DFT results

GeTeSe glass (atomic ratio Ge:Te:Se = 35:30:35) by r2SCAN with HSE06's shift (remark: a learned potential made the glass) -> refractive index at 1550 nm 3.393
HfMoO4 in I41/amd by WC -> largest spin moment on one atom 1.652 μB
Y2Cr4Ge3C3 in C2/c by r2SCAN -> mean Bader basin volume (Y) 13.9 Å³, mean Bader basin volume (Cr) 10.1 Å³, mean Bader basin volume (Ge) 20.4 Å³, mean Bader basin volume (C) 12.0 Å³
yavapaiite-type BaMo(PO4)2 by r2SCAN+U -> electrons per atom (filled shells, O 2p) 5.0, band centre from the valence band top (filled shells, O 2p) -3.91 eV
L12 TiPd3 in Pm-3m, +1.5% biaxial strain in the (111) plane, other dimensions held by PBEsol -> mean Fermi velocity 1.975 10⁵ m/s, energy relative to the unstrained cell 9.659 meV/atom, mean in-plane stress, positive in tension 6.824 GPa
BiCu(CO3)2 in P-1 by r2SCAN+rVV10 -> volume 13 Å³ per atom
Pb2SnS2Se in P3m1 by r2SCAN -> lowest optical phonon at the zone centre (negative if imaginary) -32.47 cm⁻¹
LaNi2Cu3 in P6/mmm by r2SCAN -> electrons per atom (filled shells, Cu 3d) 9.7, band centre from the Fermi level (filled shells, Cu 3d) -3.26 eV
Mg(ClO2)2·6H2O in P42/nmc by r2SCAN+rVV10 shifted to the HSE06 gap -> onset of direct absorption at 1 per μm 5.26 eV, computed onset above band gap 0.15 eV, onset of direct absorption at 10 per μm 7.37 eV, direct absorption at 589 nm 0.00 per μm, efficiency of an ideal solar cell 0.5 μm thick by direct absorption 0.0 %
Pr7ScNb8O32 in C2 by HSE06 -> energy of formation -3.2 eV per atom
BaMgPdSn2 in P4/nmm by r2SCAN -> states at the Fermi level per eV per atom of its element (Ba 5d) 0.37, states at the Fermi level per eV per atom of its element (Pd 4d) 0.27, states at the Fermi level per eV per atom of its element (Sn 5s) 0.062, states at the Fermi level per eV per atom of its element (Sn 5p) 0.59
TbDy(PO4)2 in I-4m2 by r2SCAN -> energy of formation -3.3 eV per atom
LaSbF8 in P21/m by r2SCAN -> mean Bader basin volume (La) 17.8 Å³, mean Bader basin volume (Sb) 8.2 Å³, mean Bader basin volume (F) 15.4 Å³
KSnI2Br in P21/m by r2SCAN+rVV10 -> energy above hull 44 meV/atom, cohesive energy 2.82 eV/atom, density 3.97 g/cm³, formation energy with spin-orbit coupling -1.048 eV/atom
ZnPSeS2 in C2/m by HSE06 -> computed layer band gap 3.03 eV
Heusler ScNi2Sn in Fm-3m by r2SCAN -> plasma energy 3.9 eV, root mean square Fermi speed 0.41 ×10⁶ m/s, states of both spins at Fermi level 0.54 per eV per atom, electron phonon coupling lambda 0.49, transport electron phonon coupling 0.58, phonon energy below which half of the transport coupling lies 11 meV
PbReO4I in Pmn21 by r2SCAN -> nearest neighbours (Re–O) 1.71 Å, nearest neighbours (Pb–O) 2.51 Å, nearest neighbours (Pb–I) 3.16 Å
La2Pt3Ge4Si in P-4m2 by r2SCAN -> states at the Fermi level 0.35 per eV per atom
hcp Tl by BLYP -> elastic constant C33 32.2 GPa, elastic constant C44 5.4 GPa, elastic constant C66 1.5 GPa [measured: C33 52.8 GPa (single crystal, 300 K, ultrasonic pulse-echo), C44 7.2 GPa (α-Tl, hcp), C66 2.7 GPa (hexagonal, single crystal, 298 K)]
La3In3AlGe2 in P-62m by r2SCAN -> mean Bader charge (La) 1.31 e, mean Bader charge (In) -0.43 e, mean Bader charge (Al) 0.01 e, mean Bader charge (Ge) -1.32 e
WN in P63mc by r2SCAN -> lowest optical phonon at the zone centre (negative if imaginary) -56.60 cm⁻¹
Ba4PSe2Br in P2/m by r2SCAN+rVV10 -> hole mass (along b) 0.37 m_e, hole mass (along [101]) 1.1 m_e, hole mass (along [10−1]) 5.5 m_e
Sn in C2/m by PBEsol (remark: without LO-TO splitting) -> top optical phonon 197 cm⁻¹ [measured: Sn (β-Sn, I41/amd): highest zone-centre phonon 126.6 cm⁻¹ (Γ5 mode, zero-pressure value of fit to pressure data, Raman spectroscopy)]
hexagonal ZrO in P-62m by r2SCAN -> lowest optical phonon at the zone centre (negative if imaginary) 190.1 cm⁻¹
Sc3RhGa3 in C2/m by r2SCAN -> mean Bader charge (Sc) 1.55 e, mean Bader charge (Rh) -1.48 e, mean Bader charge (Ga) -1.05 e
TiSnO3 in P21/m by r2SCAN+rVV10 -> computed least direct gap with spin-orbit coupling 2.39 eV
Sc12Cu5Bi in Immm by r2SCAN -> electrons per atom (filled shells, Bi 6p) 4.1, band centre from the Fermi level (filled shells, Bi 6p) -3.47 eV
Y3Mg2Cu3 in P63/mcm by r2SCAN -> mean Bader charge (Y) 1.34 e, mean Bader charge (Mg) 1.41 e, mean Bader charge (Cu) -2.28 e
perovskite BiInO3 in Pna21, missing Bi atom (VBi), growth conditions giving the lowest defect formation energy by r2SCAN with HSE06 band edges -> formation energy with Fermi level in mid gap 0.61 eV
Rh2AuIn4 in R-3m by r2SCAN -> states at the Fermi level per eV per atom of its element (Rh 4d) 0.45, states at the Fermi level per eV per atom of its element (Au 5d) 0.056, states at the Fermi level per eV per atom of its element (In 5s) 0.066, states at the Fermi level per eV per atom of its element (In 5p) 0.36
Rb2NpI4Cl2 in C2/m by r2SCAN+U -> band centre from the valence band top (filled shells, I 5p) -1.13 eV, electrons per atom (filled shells, Cl 3p) 5.4, band centre from the valence band top (filled shells, Cl 3p) -2.40 eV
In2GeS in I-42d by r2SCAN -> density 4.99 g/cm³, cohesive energy 3.25 eV/atom